Computed values

formula, symmetry, case, theory, volume [Å³ per atom], experiment
TaW₃Se₈, "P6̄m2, no. 187", -0.8% biaxial strain in the (0001) plane, rev-vdW-DF2, 21, -
V2RhGa, Pmmn, -, DFT-r2SCAN, 14, -
Fr₃Cs₃H₂Cl₄, "C2/m, no. 12", -, DFT-PBEsol, 39, -
Nb5MoRu2, I4/mmm, -, DFT-r2SCAN, 16, -
Ta₃Pb₃C₄Ge₂, "Pmm2, no. 25", -, DFT-PBEsol, 20, -
AgZn2GaSe4, I-42m, -, DFT-HSE06, 24, -
W₂MoN₅, "Cm, no. 8", -, DFT-r2SCAN, 10, -
Mg₂CuSn, "P4/mmm, no. 123", -, DFT-r2SCAN, 19, -
δ-Ni₂Al₃, -, -, DFT-HSE06, 14, -
Li₁₁Nb₁₂O₃₆, "P1, no. 1", -, DFT-r2SCAN, 11, -
YMg₀.₂₃₃Au₀.₇₆₇, "Pm3̄m, no. 221", randomly substituted solid solution, DFT-r2SCAN, 24, -
Heusler VFe₂Ga, -, -, DFT-r2SCAN, 11, -
CaErTe₂, "R3̄m, no. 166", -, r2SCAN+rVV10, 30, -
CsCuBr₃, "C222₁, no. 20", -, r2SCAN+U+rVV10, 30, volume = 30.98 Å³/atom (diffraction)
LaTi₂Al₂₀, "Fd3̄m, no. 227", -, r2SCAN+rVV10, 17, "volume = 17.52 Å³/atom (298 K, diffraction)"
CdO, Fm-3m, -1.6% uniaxial strain along [001], r2SCAN+D3(BJ), 13, unstrained CdO (Fm-3m): volume = 12.94 Å³/atom (diffraction)
Fe₂Co₂B, "Pm, no. 6", -, DFT-r2SCAN, 10, -
YNi2Ge, R-3m, -, DFT-HSE06, 16, -
Zr₄CuP, "P4/mcc, no. 124", -, DFT-r2SCAN, 19, -
LiIrF6, R-3m, -, SevenNet-0 (machine-learned potential), 14, LiIrF6 (R-3): volume = 12.60 Å³/atom (diffraction)
Hf6Co4Cu5Au, Amm2, -, CHGNet 0.3.0 (machine-learned potential), 16, -
parakeldyshite (Na₂ZrSi₂O₇), -, -, DFT-r2SCAN, 12, volume = 12.61 Å³/atom (diffraction)
Cs₂UOBr₅, "I4mm, no. 107", -, r2SCAN+U, 38, -
ThPS, "P4/nmm, no. 129", -, r2SCAN+rVV10, 21, -